DFT results

| Crystal | Symmetry | System | experiment | Method | Remark | Calculated E$_g$ [eV] |
|---|---|---|---|---|---|---|
| YI (yttrium monoiodide) | - | 2D slab | - | DFT-PBEsol | - | 0.0 |
| Rb$_2$AgAsS$_4$ | P$\bar{1}$, #2 | - | - | GW (G0W0@HSE06) | - | 3.6 |
| LiCuNbBr$_7$ | C2, #5 | - | - | r²SCAN+rVV10 | - | 0.3 |
| Ba$_3$Cu$_2$Ag$_4$Ge$_6$ | I4/mmm, #139 | - | - | DFT-r2SCAN | - | 0.0 |
| rock-salt KCl | Fm-3m | - | band gap = 8.5 eV (NaCl type) | HSE06@PBE | - | 6.6 |
| La$_2$Au$_6$Sb$_3$ | C2/m, #12 | spin-unpolarized | - | DFT-r2SCAN | - | 0.0 |
| GaGeSe | P63mc | - | - | HSE06 with spin-orbit coupling | - | 0.9 |
| NaNbN2 | R-3m | - | - | r²SCANh | - | 1.9 |
| Rb$_2$Al$_2$Se$_3$S | P1, #1 | - | - | DD-r²SCANH with spin-orbit coupling | - | 5.0 |
| wurtzite carborundum | - | sheared by +1.5% between the [0001] and [11$\bar{2}$0] axes | unstrained SiC (2H, P63mc): band gap = 3.2 eV | GW (G0W0@PBE) | - | 3.1 |
| Na2Ho3F11 | P1 | - | - | DFT-HSE06 | 4f levels left out | 9.2 |
| B1 lead monosulfide | - | P = 3 GPa | PbS (Fm-3m) at ambient pressure: band gap = 0.42 eV (300 K) | DFT-PBEsol | - | 0.0 |
| MoO$_3$ (molybdic anhydride) | P31m, #157 | - | MoO3 (Pnma): optical gap = 3.05 eV | DFT-PBEsol | - | 2.2 |
| monoclinic V$_6$C$_5$ | C2/m, #12 | - | V6C5 (phase not stated): band gap = 0 eV (metallic, no gap) | DFT-r2SCAN | - | 0.0 |
| C | Fd-3m | at 15 GPa | C (diamond, Fd-3m) at ambient pressure: band gap = 5.5 eV (bulk) | GW (G0W0@PBE) | - | 5.6 |
| GaAl$_2$SbAs$_2$ | I$\bar{4}$m2, #119 | - | - | HSE06@PBE | - | 1.6 |
| CdZnPN$_3$ | P2$_1$, #4 | - | - | HSEsol | - | 3.1 |
| Tl$_2$Zn$_3$S$_4$ | P$\bar{4}$m2, #115 | - | - | DFT-HSE06 | - | 1.6 |
| Na3PS4 | I-43m | - | Na3PS4 (P-421c): band gap = 4.05 eV (powder, UV-vis diffuse reflectance) | DFT-HSE06 | - | 3.2 |
| RhBiAs | P2$_1$/c, #14 | - | - | DFT-r2SCAN | - | 0.0 |
| Cd$_3$ZnS$_2$Se$_2$ | Pm, #6 | - | - | DFT-PBEsol | - | 0.5 |
| Gd$_8$C$_8$Br$_3$ | Pmm2, #25 | - | - | r²SCAN+rVV10 | - | 0.0 |
| Li$_2$AuP | Pnma, #62 | - | - | DFT-HSE06 | - | 0.7 |
| Li$_3$CaSiN$_3$ | P$\bar{1}$, #2 | - | - | DFT-r2SCAN | - | 3.2 |
| CuHgSbSe$_3$ | Cmc2$_1$, #36 | - | - | DFT-HSE06 | - | 1.2 |
| Tl$_3$TcO$_5$ | R$\bar{3}$, #148 | - | - | DFT-r2SCAN | - | 1.8 |
| La4Rh7Tl6 | Im-3m | - | - | DFT-r2SCAN | - | 0.0 |
| rock-salt lithium chloride | Fm$\bar{3}$m, #225 | (110)-oriented surface, slab thickness = 20.0 Å | bulk LiCl (rock-salt, Fm-3m): band gap = 9.5 eV (approximate) | HSE06@PBE | - | 6.4 |
| Ag$_3$AuS$_2$ | R32, #155 | (0001)-oriented surface, slab thickness = 5.5 Å | - | HSE06@PBE | - | 1.5 |
| PbP | - | sheet | - | HSE06@PBE | - | 1.0 |
| Cs$_2$CuAsSe$_4$ | Fddd, #70 | - | - | DFT-HSE06 | - | 1.4 |
| Rb$_2$KAlF$_6$ | I$\bar{4}$, #82 | - | - | DFT-HSE06 | - | 8.3 |